Calculated properties

CaCrF6 (space group R-3) / r2SCAN+U / magnetisation μ0M 0.20 T
Nb2O5 (space group P212121) / r2SCAN / modulus of rigidity (G) 40.5 GPa / Young's modulus 97.9 GPa / Poisson ratio 0.21 / crystal density 4.31 g cm⁻³ / hydrostatic bulk modulus 54.4 GPa / universal elastic anisotropy (AU) 0.53 [expt.: Nb2O5 (P2/m): shear modulus = 58.5 GPa (polycrystal, 295 K, sonic resonance), Poisson's ratio = 0.32 (polycrystal, 295 K, sonic resonance); Nb2O5 (monoclinic): density = 4.6 g/cm³; Nb2O5 (phase not stated): Young's modulus = 150 GPa (ceramic, 293 K, hot pressed, approximate)]
GeLa3Zn2 (space group Cmmm) / PET-OMat-S (machine-learned potential) / compression modulus 50 GPa
YBiO3 (space group R3c), Bi on Y's site / r2SCAN with HSE06 band edges (remark: further charges may be stable) / E_ZPL (electron capture, initial charge +2) 2.78 eV / lattice relaxation energy for electron capture by the +2 charge state 1.23 eV / average phonon energy for electron capture in charge state +2 66 meV / lower bound on the Huang–Rhys factor S for electron capture in charge state +2 18.8 / peak photon energy emitted if electron capture by the +2 charge state is radiative 1.55 eV
InS2BrO8 (space group C2/m) / r2SCAN / [101]-direction electron mass 0.39 m₀ / electron effective mass along b 1.0 m₀
O8W2Zr (space group P-3m1), neutral O-site vacancy (V_O), 2d position, fractional coordinates 1/3, 2/3, 0.63, oxygen-rich environment / r2SCAN+rVV10 / unrelaxed defect formation energy 5.54 eV / Δμ_tot 0.0 μB
AsBaGeSbSn (space group R3m) / AMSET without the carriers' screening of phonons (r2SCAN's bands fitted to HSE06's, with spin-orbit coupling) / n-type carrier mobility at 300 K computed with AMSET 613 cm²/Vs / maximum n-type power factor at 300 K (AMSET) 18.5 μW/(cm K²) / S (AMSET, ne = 10¹⁹ cm⁻³, T = 300 K) -153 μV/K / maximum n-type thermoelectric figure of merit at 300 K for an assumed κL 0.35 / electron drift mobility along the second-best axis at T = 300 K from AMSET 858 cm²/Vs / 1/τ_POP (electrons, pure crystal, 300 K) 11.4 per ps
BaCr2F9Na (space group P21/c) / r2SCAN+U / 5p orbital population per Ba atom (occupied states) 6.0 / barycentre of the filled part of the Ba 5p band referenced to the valence band edge Ev -10.20 eV / 3d orbital population per Cr atom (occupied states) 3.9 / barycentre of the filled part of the Cr 3d band referenced to the valence band edge Ev -2.10 eV / 2p orbital population per F atom (occupied states) 5.7 / barycentre of the filled part of the F 2p band referenced to the valence band edge Ev -3.63 eV